Calculated properties

| crystal | space group | system | method | result | experiment |
|---|---|---|---|---|---|
| tetragonal CuAlSe₂(101) with a tetragonal AgAlS₂(101) overlayer | - | - | r²SCAN+rVV10 | W_sep 1.32 J m⁻²; minimum distance across the interface 2.28 Å; interface dipole 0.19 eV | - |
| orthorhombic Al₅CrRu₆ | #65 | - | DFT (r2SCAN) | unscreened free-carrier plasma energy ħω_p 4.25 eV; unscreened plasma energy (minimum over polarisation directions) 3.93 eV; first (lowest) plasmon energy 20.99 eV; −ε1/ε2 at 633 nm 0.20; solar absorptance αs (opaque) 41 %; luminous transmittance T_lum for a 10 nm thin film 21 % | - |
| LaSeF | P-6m2 | holes | r²SCAN with spin–orbit coupling | thermopower S with 1e+18 carriers/cm³ at 600 K 612 uV/K; thermopower S with 1e+19 carriers/cm³ at 600 K 416 uV/K; thermopower S with 1e+20 carriers/cm³ at 600 K 234 uV/K; thermopower S with 1e+21 carriers/cm³ at 600 K 94 uV/K | - |
| tetragonal Al₂InY₂ | #127 | - | DFT (r2SCAN) | lightness in the CIE L*a*b* color space 78; colour parameter a* -2; colour coordinate b* 3; C* (CIELAB color) 3 | - |
| hexagonal zirconium ditelluride (ZrTe₂) | #186 | - | r²SCAN+rVV10 | formation energy per atom -1.05 eV per atom | ZrTe2 (P-3m1): formation enthalpy -294.1 kJ/mol (powder, 298.15 K, fluorine combustion calorimetry) |
| cubic NbNpO₆Rb₂ | #225 | - | DFT (r2SCAN) | atomic volume 14.6 A^3/atom | - |
| monoclinic Mo₂V₂W | #12 | - | DFT (r2SCAN) | atomic volume 14.7 A^3/atom | - |
| LaInₓSc₁₋ₓO₃ (x = 0.375) | #62 | random solid solution | DFT (r2SCAN) | ΔE_mix 1.1 meV atom⁻¹; regular solution parameter Ω 0.024 eV per shared site; theoretical density 6.30 g/cm^3; volume in excess of the Vegard's law prediction 0.0 % | - |
| orthorhombic Cl₂InLi | #46 | - | r²SCAN with spin–orbit coupling | magnitude of the valence-band spin splitting 5 meV; conduction-electron spin splitting 8 meV; k-linear conduction-band spin-splitting coefficient 0.14 eV Å | - |
| cubic As₄Hf₃Pt₃ | #220 | - | DFT (r2SCAN) | EFG Vzz (Hf) 10.7 ×10²¹ V/m²; asymmetry parameter η of the Hf EFG tensor 0.00; Hf NQCC (absolute value) 872 MHz; frequency of the uppermost Hf NQR line 187 MHz; EFG Vzz (As) -12.2 ×10²¹ V/m²; asymmetry parameter η of the As EFG tensor 0.00 | - |
| orthorhombic CCd₂Th₃ | #65 | - | Eliashberg theory (on r²SCAN's linear response, with PBEsol's spin-orbit correction) | r2SCAN electronic specific heat coefficient γ, including any spin-orbit correction 12.03 mJ/(mol K²); r2SCAN superconducting critical temperature from the anisotropic Eliashberg equations with any spin–orbit coupling (SOC) correction applied 1.1 K; electron-phonon coupling parameter λel-ph 0.56; isotropic Eliashberg Tc 1.1 K; relative width of the superconducting gap distribution on the Fermi surface in r2SCAN, with any spin-orbit coupling correction 46 %; clean-limit λL (r2SCAN, SOC-corrected where applicable) 77 nm | - |
| interface between Lu and CdS(0001̄) | - | - | DFT (r2SCAN) | interface energy -4.35 J m⁻² | - |